Simulation summary

formula	symmetry	case	method	remark	result	experiment
HfAuB₄	P6/mmm	-	MACE-MPA-0 (machine-learned potential)	-	E_form -0.2 eV atom⁻¹	-
TaNbSiC3	P3m1	-	HSE06	-	stiffness matrix element C33 404.8 GPa; stiffness matrix element C44 43.86 GPa; ν_VRH 0.329; longitudinal sound velocity vl (polycrystalline) 6.691 km s⁻¹; transverse acoustic velocity vT in polycrystalline form 3.381 km s⁻¹; θD from elastic constants 482.9 K	-
BaAl₂O(BO₃)₂	R32	(011̄2) surface, outermost layer B, subsurface O	r2SCAN	-	energy of occupied surface states above the valence band maximum 0.77 eV; depth of empty surface states below the conduction band minimum 0.91 eV; mean in-plane tensile surface stress 0.1 N/m	-
La2Ge3	Immm	-	r2SCAN	-	interband contribution to ε2 at 3 eV 14; interband contribution to ε2 at 5 eV 8.8	-
K₄CaPu₃O₁₂	Im3̄m	-	r2SCAN	-	plutonium site moment 1.95 μ_B	-
HfMn₂	P6₃/mmc	(101̄1) surface, outermost layer half a plane of Hf, subsurface HfMn	r2SCAN	-	vacuum work function 3.9 eV	-
hafnon (hafnium(IV) silicate)	-	complex formed by P incorporated on the Si sublattice and a Si-site vacancy	PBE0	P_Si–v_Si(-3) may not be converged; P_Si–v_Si can rearrange into a lower defect; v_Si(-4) may not be converged; v_Si can rearrange into a lower defect	Eb (P_Si¹⁺ + V_Si⁴⁻ -> (P_Si–V_Si)³⁻, isolated defects minus complex) 0.94 eV	-
Y₆NiSb₂	P6̄2m	-	r2SCAN+rVV10	-	Vzz(Ni) 6.54 ×10²¹ V/m²; η of the EFG at Ni 0.00; magnitude of e²qQ/h at the Ni site 25.6 MHz; Ni NQR frequency ν_NQR (highest line) 12.8 MHz; Vzz(Sb) -4.07 ×10²¹ V/m²; η of the EFG at Sb 0.00	-
Cu2ZnSn0.25Ge0.75S4	I-4	random alloy	r2SCAN	-	E_form -0.6 eV atom⁻¹	-
C₁₂H₂₁ClO₃Sn₂	P1̄	-	r2SCAN + spin-orbit coupling	-	spin-splitting energy ΔE (VB) 0.00 meV; valence-band spin-splitting strength αv 0.00 eV Å; spin-orbit-induced spin splitting in the conduction band 0.00 meV; conduction-band spin-splitting coefficient α 0.00 eV Å	-
amorphous zirconium silicon oxide (Zr₀.₇₄Si₀.₂₆O₂)	-	-	r2SCAN+rVV10	a learned potential made the glass	mass density ρm 4.60 g/cc	-
Na₃Ho₃TeS₈	R3̄m	-	r2SCAN shifted to the HSE06 gap	-	n(0) 2.52; optical dielectric constant 6.37; real refractive index (589 nm) 2.81; optical birefringence (λ → ∞) 0.264; Δn(589 nm) 0.434; absorption threshold for vertical transitions at α = 1 μm⁻¹ 2.66 eV	-
NaPu₄Br₁₀	I4/m	-	r2SCAN+rVV10	-	plutonium site moment 5.45 μ_B	-
perovskite YGaO₃	Pnma	(110) surface, outermost layer O, subsurface half a plane of O and Y	r2SCAN	-	energy of occupied surface states above the valence band maximum 0.64 eV; depth of empty surface states below the conduction band minimum 0.36 eV; mean in-plane tensile surface stress -0.2 N/m	-
MgIrGe	Pnma	-	r2SCAN	-	unscreened plasma energy of the conduction electrons 4.22 eV; minimum unscreened plasma energy over polarizations 3.24 eV; lowest bulk plasmon energy 19.44 eV; absorptance averaged over the solar spectrum in the opaque limit 50 %; fraction of daylight transmitted by a 10-nm-thick film 29 %; hyperbolic bandwidth 0.00 eV	-
Mo₃Co₂Ni	P6̄m2	-	WC	-	magnetization M 0.2 μB per atom	-
LaCo4B	P6/mmm	-	PBEsol	-	crystallographic density Dx 8.58 g/cc; E_hull (compound itself excluded from the hull) 33 meV atom⁻¹; N(EF) 1.07 per eV per atom	-
MnCrSnO₆	P4₂nm	-	r2SCAN+U	-	distance to the convex hull 67 meV atom⁻¹; crystallographic density Dx 5.79 g/cc; formation energy with SOC -1.895 eV atom⁻¹	-
FrCrS2	R-3m	spins up-up-down-down	r2SCANh	-	magnetization M 0.0 μB per atom	-
cubic perovskite cesium cadmium trichloride	-	-	r2SCAN and r2SCAN+rVV10	-	static dielectric constant κ 9	-
Sc₂ZrN	Immm	-	BEEF-vdW	-	density of electronic states g(E) within roughly 0.2 eV on either side of the Fermi level 0.916 states/eV per atom; average vF 2.664 10⁵ m/s	-
ScTi₃Rh₁₂	P4/mmm	-	r2SCAN	-	dip position in the reflection spectrum 490 nm; dip reflectance 62 %	-
CsCl-type CsBr	Pm-3m	-	HSE06	-	optical dielectric constant 2.93; refractive index (RI) 1.71; birefringence 0.000; below-bandgap Fresnel reflectance 0.069; electronic polarizability αe 7.22 Å³ per formula unit	electronic permittivity = 2.8, refractive index = 1.7 (single crystal, Tl-activated)
AgPuF6	P-31c	-	r2SCAN	-	ab-plane hole mass 20 m₀; hole effective mass along the c axis 5.8 m₀	-